First-principles data

Crystal, Symmetry, Case, observed, Functional, Remark, Result
IrIn6O12, R-3, for T = 600 K, -, r2SCAN, -, upper cut-off frequency enclosing 50% of the integrated spectral thermal conductivity κ(ω) for 100 nm grains 55 cm-1; upper cut-off frequency enclosing 90% of the integrated spectral thermal conductivity κ(ω) for 100 nm grains 291 cm-1
beta-PbO, Pbcm, "Pm on Pb's site, in the growth that favours it most", -, r2SCAN+rVV10 with HSE06 band edges, -, "E_f(q = 0, EF = E_VBM) 2.32 eV; E_f(q = -1, EF = E_VBM) 5.37 eV"
CoLa2C, Pmmn, -, -, r2SCAN with spin–orbit coupling, -, magnetocrystalline anisotropy constant 0.016 MJ/m³; magnetocrystalline anisotropy energy 0.0093 meV per magnetic atom
SnNpKCl6, P-31c, -, -, r2SCAN+rVV10, -, E_hull 84 meV/atom; energy of cohesion 3.89 eV atom⁻¹; theoretical density 3.47 g/cm^3; energy of formation including the spin-orbit interaction -1.947 eV atom⁻¹
MgFe3O13P3, P21/m, -, -, r2SCAN+U, -, hole eff. mass (b direction) 1.0 m₀; mh* (∥ a) 5.8 m₀
InScNaKO4, R3m, "wavelength: 248, thickness: 2000, diameter: 50, bias: 3, gap: HSE06, bands: semilocal", -, "HSE06, with r2SCAN's spin-orbit correction", -, calculated photodiode band gap 4.22 eV
Pt2GdSi2, P4/nmm, (103) face, -, r2SCAN+rVV10, -, E_surf 1.68 J m-2
Wadsley–Roth VNb9O25, -, -, -, r2SCAN+rVV10, -, net magnetization 0.00 μ_B/atom
DyCsS2, R-3m, for T = 300 K, -, r2SCAN+rVV10, -, κph 4.0 W/(m K); κL (isotopically pure) 4.1 W/(m K); phonon thermal conductivity for a grain size of 100 nm 2.8 W/(m K); lattice thermal diffusivity 2.9 mm²/s; CV/V 1.37 MJ/(m³ K); anharmonic phonon linewidth as a percentage of phonon frequency (weighted by heat capacity) 1.7
indium(II) telluride, P-6m2, for T = 300 K, InTe (I4/mcm): thermal conductivity 1 W/(m K) (300 K), r2SCAN+rVV10, -, κph 5.1 W/(m K); κL (isotopically pure) 5.2 W/(m K); phonon thermal conductivity for a grain size of 100 nm 2.7 W/(m K); lattice thermal diffusivity 4.5 mm²/s; CV/V 1.13 MJ/(m³ K); anharmonic phonon linewidth as a percentage of phonon frequency (weighted by heat capacity) 1.1
ZnBeSe2, R3m, +2% uniaxial deformation along [0001], -, HSE06, -, calculated smallest direct gap 3.233 eV
α-Al2O3, R-3c, Mg on Al's site next to Si on Al's site, -, r2SCAN, some electrons of Mg_Al–Si_Al(-4) may be the host's own; some electrons of Si_Al(-3) may be the host's own, "complex binding energy (Mg_{Al}¹⁻ + Si_{Al}³⁻ -> (Mg_{Al}-Si_{Al})⁴⁻, positive if bound) -0.60 eV"
FeCo5, Cmmm, -, -, r2SCAN, -, volume 10.9 Å^3/atom
Ag2La2O2TeSe, P4mm, -, -, r2SCAN, -, volume 21.2 Å^3/atom
C2H3AgClN, P21/m, external pressure of 1.5 GPa, -, r2SCAN+D3(BJ), without LO-TO splitting, highest Γ-point phonon frequency 3125 cm-1
calcium difluoride, Fm-3m, calcium vacancy neighboring a fluorine vacancy (V_{Ca}–V_{F}), -, HSE06, the host may rearrange around v_Ca–v_F(+2); a lower state of v_Ca–v_F(+2) may be missing; shallow levels aren't counted, max. stable charge state 2 e